* KNaMg2P2 (P4mm): DFT (PBEsol) mean atomic volume 22.9 Å^3/atom
* Ba8Mn3Os4WO24 (R-3m): r²SCAN with spin-orbit coupling, self-consistent magnetic anisotropy energy density K calculated self-consistently with r²SCAN 3.16 MJ/m³, E_MCA per magnetic atom (self-consistent r2SCAN+SOC) 1.529 meV
* CuSb2Xe2F16 (P21/c): r²SCAN+U+rVV10 Cu local moment 0.81 Bohr magnetons
* CoPtGe2 (P21/m), Fe at the Co position (Fe_Co), substituted fraction x = 1/8: hybrid DFT (HSE06) ΔE_sub 1.22 eV
* Mn5Al (Cmmm): DFT (r2SCAN) Mn 3d electron count per atom (filled states) 5.6, normalized first moment of the occupied Mn 3d projected density of states about E_F -3.52 eV, Al 3p electron count per atom (filled states) 3.1, normalized first moment of the occupied Al 3p projected density of states about E_F -3.36 eV
* Sr4SbTe2Cl (I4/mmm): r²SCAN50 calculated direct gap E_g,dir 3.789 eV
* Mo4ZnC2P (P-6m2): MACE-MPA-0 (machine-learned potential) elastic stiffness coefficient c44 119.8 GPa, ν (Hill average) 0.302, polycrystalline P-wave velocity 6.335 km s⁻¹, transverse elastic wave velocity in the polycrystal 3.376 km s⁻¹, Debye temperature from elastic constants 482.6 K
* K2AgAsBr6 (R-3): r²SCAN+rVV10 mean atomic volume 30.1 Å^3/atom
* Y5O7 (C2/m): r²SCAN+D3(BJ) electronic density of states near the Fermi level (within about 0.4 eV) 0.123 states/eV per atom
* BiMgO(AsO4) (P-1): DFT (r2SCAN) absolute value of the nuclear quadrupole coupling constant of magnesium 4.11 MHz, highest ν_NQR(Mg) 1.23 MHz, arsenic electric field gradient (V_zz) -3.45 ×10²¹ V/m², η of the EFG at As 0.50, absolute value of the nuclear quadrupole coupling constant of arsenic 26.0 MHz, highest ν_NQR(As) 13.5 MHz
* Rh2Si on Ga2AsP(001): r²SCAN with HSE06 band edges (remark: this method failed a lab check: a barrier's change between two contacts on one III–V crystal; this method failed a lab check: a barrier's change between two nitrides or other such compounds on Si or Ge) n-type SBH 1.09 eV, p-type SBH 0.72 eV
* Cs2CdSn3Se8 (P212121): B3LYP (remark: it relaxed far from the starting structure) mean atomic volume 41.8 Å^3/atom; vs experimental value: volume = 33.44 Å³/atom (293 K, diffraction)
* body-centered cubic Ag3PO4: HSE06 + SOC Seebeck coefficient at zero doping and 900 K with 1/τ(E) ∝ DOS(E) -978 μV/K
* K2AgUCl8 (P2/m): r²SCAN+U formation energy per atom -1.77 eV/atom
* Ag2WMoO6 (Fm-3m): r²SCAN, from the optical spectrum ħω_p (Drude) 4.80 eV
* PdSe2 monolayer on a TaC(100) electrode: r²SCAN+rVV10 (remark: the sheet didn't stay whole) unrelaxed separation energy per unit area 1.352 J/m2, monolayer–substrate separation 2.708 Å, WF of the contact 3.680 eV, vacuum level (VL) shift due to the added sheet 1.108 eV